Computed values

NiGaSn [R-3m]
functional: DFT-PBEsol
average volume per atom: 17 A^3/atom

Heusler InNi2Mg, (111) face, terminated by Mg over Ni and, on the other side, terminated by Ni over In
functional: DFT (r2SCAN)
mean E_surf: 1.51 J/m²
isotropic part of the mean tensile surface stress: 1.4 N/m

amorphous Si0.75Zr0.18Al0.07O0.79N0.79
functional: DFT (r2SCAN)
remark: a learned potential made the glass
static dielectric constant ε0: 9.821

gold gallium telluride (Au2GaTe3) [Cc, monoclinic]
functional: r2SCAN+rVV10
E_f: -0.1 eV atom⁻¹

cesium scandium vanadium sulfide (CsScV2S7) [C2, monoclinic]
functional: r2SCAN+rVV10 shifted to the HSE06 gap
n (λ = 589 nm, E nearly ⊥ ab): 2.73
n (E ∥ b, λ = 589 nm): 2.95
refractive index at 589 nm in a direction 5° from the a axis: 3.14

Ti3N [R-3c]
functional: DFT (r2SCAN)
DOS at the Fermi level: 0.75 per eV per atom

scandium magnesium iridium boride (Sc2Mg2Ir4B) [I4/mmm, tetragonal]
functional: DFT (r2SCAN)
unscreened Drude plasma frequency ħω_p: 3.63 eV
minimum Drude plasma frequency over polarization directions: 2.28 eV
first (lowest) plasmon energy: 15.07 eV
αs (opaque sample): 44 %
daylight transmission at 10 nm thickness: 26 %
width of the hyperbolic region: 0.05 eV

orthorhombic CuGeO3, (001) plane strained biaxially by +0.5%
functional: HSE03
remark: not the ground state
calculated energy band gap: 3.1 eV
measured: unstrained CuGeO3 (Pmma): optical gap 3.5 eV (roughly, at an unstated temperature, from the absorption edge)

Co2YLaGe2C [Cm, monoclinic]
functional: DFT (r2SCAN)
stiffness coefficient c44: 84.4 GPa
stiffness coefficient c55: 46.4 GPa
stiffness coefficient c66: 55.6 GPa
stiffness coefficient c15: 1.9 GPa
stiffness coefficient c25: 7.0 GPa
stiffness coefficient c35: -31.0 GPa

Y3AsP2 [I4/mmm, tetragonal]
functional: DFT (r2SCAN)
electric field gradient Vzz at As: 0.86 ×10²¹ V/m²
asymmetry parameter of the electric field gradient at As: 0.00
abs(CQ) for As: 6.46 MHz
highest-frequency As NQR line: 3.23 MHz
electric field gradient Vzz at P: -0.23 ×10²¹ V/m²
asymmetry parameter of the electric field gradient at P: 0.00

C15H14BrMnN2O3S [P-1, triclinic]
functional: r2SCAN+rVV10
E above hull: 259 meV atom⁻¹
atomisation energy per atom: 4.92 eV atom⁻¹
mass density: 1.86 g/cm³

barium strontium sulfide (BaSr2S3) [P-3m1, trigonal], electrons as charge carriers
functional: HSE06 + SOC
thermopower S with 1e+18 carriers/cm³ at 600 K: -589 μV/K
thermopower S with 1e+19 carriers/cm³ at 600 K: -391 μV/K
thermopower S with 1e+20 carriers/cm³ at 600 K: -202 μV/K
thermopower S with 1e+21 carriers/cm³ at 600 K: -60 μV/K

Al4SbAs3 [P-43m, cubic], Mn dopant on an Al site
functional: r2SCAN+rVV10 with HSE06 band edges
0–0 transition energy for electron capture starting from charge state 0: 0.74 eV
E_rel (e⁻ capture at q = 0): 0.16 eV
mean phonon energy of the q → q − 1 electron-capture transition with q = 0: 33 meV
emission peak energy for radiative electron capture in charge state 0: 0.57 eV

CdCoP4O12 [C2/c]
functional: r2SCAN+U
E above hull: 0.0 meV atom⁻¹
mass density: 3.57 g/cm³

In2ZnTe2Se2 [C2, monoclinic]
functional: r2SCAN+rVV10
modulus of rigidity: 18.1 GPa
elastic modulus (E): 46.3 GPa
Poisson coefficient: 0.28
mass density: 5.56 g/cm³
bulk modulus under hydrostatic loading: 34.0 GPa
elastic anisotropy index Aᵁ: 1.1

orthorhombic perovskite TmLaO3, Mg dopant on a Tm site
functional: r2SCAN with HSE06 band edges
0–0 transition energy for electron capture starting from charge state 0: 5.60 eV
E_rel (e⁻ capture at q = 0): 1.10 eV
mean phonon energy of the q → q − 1 electron-capture transition with q = 0: 45 meV
lower bound on the Huang–Rhys factor S for electron capture in charge state 0: 24.6
classical energy barrier to non-radiative electron capture by the defect in charge state 0: 4.62 eV
emission peak energy for radiative electron capture in charge state 0: 4.51 eV

InGaTa4Te4 [C2/m]
functional: DFT (r2SCAN)
modulus of rigidity: 17 GPa
elastic modulus (E): 42 GPa

Hf-Pd-Cu compound Hf2PdCu3 [P4mm, tetragonal]
functional: DFT (r2SCAN)
ρλ product along the least favorable axis: 73.5 ×10⁻¹⁶ Ω m²
spin polarisation of the current: -21 %

Hg3TiS2F6 [P-3m1]
functional: r2SCAN+U+rVV10
mass density: 6.24 g/cm³
ΔE vs. competing phases: 53 meV atom⁻¹

KCo(HCO2)3 [P6_322, hexagonal]
functional: r2SCAN+U
ω_max: 3034 cm^-1

Al-Au-Sn compound Al3Au4Sn [Im-3m, cubic]
functional: DFT (r2SCAN)
average DOS within approximately ±0.2 eV of the Fermi level: 0.394 states/eV per atom

iridium zinc boride (Ir2Zn2B) [Cmcm, orthorhombic], (021) face, terminated by Zn over Zn and IrZn
functional: DFT (r2SCAN)
work function φ: 4.6 eV

monoclinic YLiO2
functional: DFT (r2SCAN)
root mean square displacement (RMSD) of O along the crystallographic a axis at 298 K: 0.083 Å
rms displacement u_rms of O along [010] at T = 298 K: 0.079 Å
square root of the c-axis mean-square displacement (MSD) of O at 298 K: 0.088 Å

silver nickel fluoride (AgNiF6) [R-3, rhombohedral]
functional: r2SCAN+U
valence band edge splitting ΔEv between spin channels: 0.24 eV
opposite-spin conduction band edge above the CBM: 0.00 eV

a-P0.6Ho0.4O2.1/GaN insulator-semiconductor interface
functional: r2SCAN with hybrid band edges
remark: a learned potential made the glass; 4f levels left out
hole injection barrier: 1.662 eV

La-Sc-Ag compound LaSc3Ag2 [P4/mmm, tetragonal]
functional: DFT (r2SCAN)
width of the hyperbolic region: 0.00 eV
average interband dielectric loss factor ε″ over the 800–2500 nm band: 36

cerium cadmium iodide (CeCdI6) [P-31m, trigonal]
functional: r2SCAN+rVV10 shifted to the HSE06 gap
calculated onset energy in excess of the band gap Eg: 0.23 eV
energy at which direct absorption first reaches 10 per micrometre: 2.09 eV
direct absorption coefficient at 589 nm: 10 per μm
theoretical maximum power conversion efficiency of a 0.5 μm thick solar cell from direct absorption: 22.3 %

NaInGe2Cl8 [P-1]
functional: hybrid DFT (HSE06)
calculated energy band gap: 3.8 eV

tantalum palladium selenide (Ta2PdSe6) [C2/m, monoclinic], (20-1) face, terminated by Se over 2 Se
functional: r2SCAN+rVV10
E_surf: 0.2 J/m²

Fe(SO4)2 [P1]
functional: hybrid DFT (HSE06)
max abs(m) in Fe atomic spheres: 4.10 μ_B
max abs(m) in O atomic spheres: 0.44 μ_B

cadmium beryllium oxide (Cd3BeO4) [Pmn2_1, orthorhombic], positive charge carriers (holes)
functional: r2SCAN + SOC
remark: The undoped crystal's own electrons and holes change the coefficient by 10 μV/K or more up to 10¹⁹ per cm³ at 900 K, and the second set's often at heavier doping and lower temperature too. Those values, of which some even have their sign reversed, hang on the gap, and on giving electrons and holes the same relaxation time. r2SCAN usually makes a gap too narrow. HSE06 gives these bands a gap of 1.84 eV
peak relaxation-time-normalized power factor at 300 K: 13 ×10¹⁰ W/(m K² s)
peak relaxation-time-normalized power factor at 600 K: 28 ×10¹⁰ W/(m K² s)
peak relaxation-time-normalized power factor at 900 K: 34 ×10¹⁰ W/(m K² s)

hexagonal SrCuAs(11-20)/orthorhombic ThSe2(001) heterojunction
functional: r2SCAN+rVV10 with HSE06 band edges
valence-band offset (SrCuAs minus ThSe2): 1.09 eV
conduction-band offset (SrCuAs minus ThSe2): 0.56 eV